r2SCAN meta-GGA run on Na3Hg4Tl2 (Cccm) finished: unscreened plasma frequency ω_p from the r²SCAN functional = 4.80 eV, r2SCAN resistivity of a square wire of width 8 nm at 300 K = 22.9 μΩ·cm, electrical resistivity due to phonon scattering at 77 K, calculated with Ziman's formula and the r2SCAN functional = 7.27 μΩ·cm, Drude relaxation time at 300 K (r2SCAN) = 7.2 fs, phonon-limited (1/ρ)(dρ/dT) at T = 300 K from r2SCAN = 0.336 % per K, resistivity anisotropy ρ_max/ρ_min (r2SCAN) = 3.94
r2SCAN meta-GGA run on Zr4FeIr (I422) finished: absolute local spin moment on Fe including SOC = 1.68 μB
r2SCAN meta-GGA run on orthorhombic-I ZrO2 (Pbca) finished: volume = 11 Å3/atom; vs measured: ZrO2 (P21/c): volume = 11.74 Å³/atom (diffraction)
r2SCAN meta-GGA run on Mg4RhZn3 (P4/mmm) finished: B_0 = 73 GPa
r²SCAN with HSE06 band edges run on crystalline Ti3NbN4 on amorphous Al2O3 with 4.5 O/nm² between them (remark: a learned potential made the glass; doubtful) finished: Schottky barrier Φ_p = 2.816 eV
r²SCAN+rVV10 run on Hg4MnTe5 (I-4) finished: electron effective mass = 0.05 m_e
r2SCAN meta-GGA run on NaCuO (I4/mmm) finished: electron effective mass in the ab plane = 0.54 m_e, m_e* along c = 2.3 m_e
DFT (PBEsol) run on Zn2SnSiN4 (I-4), -2% (001) biaxial strain finished: volume = 11 Å3/atom
r²SCAN+SOC run on Bi2InGaO6 (P2_1/c) finished: valence-band spin splitting = 0.00 meV, valence-band linear Rashba/Dresselhaus spin-splitting coefficient = 0.00 eV Å, conduction band spin-splitting energy = 0.00 meV, spin-splitting parameter α of the conduction band = 0.00 eV Å
r2SCAN meta-GGA run on SrCa2MgAg4 (R-3m) finished: ρλ along the worst axis = 19.2 ×10⁻¹⁶ Ω m²
PET-OMATPES (a learned potential that was trained on r²SCAN), at its own relaxed structure and not DFT's run on CaF2 (Fm-3m) finished: formation energy per atom = -4.2 eV per atom; vs measured: formation enthalpy = -1215 kJ/mol (fluorite, 298 K)
diffusion Monte Carlo on cohesion (with LDA's fixed nodes) run on Na2CBr (Immm) finished: DMC atomization energy per atom = 3.59 eV per atom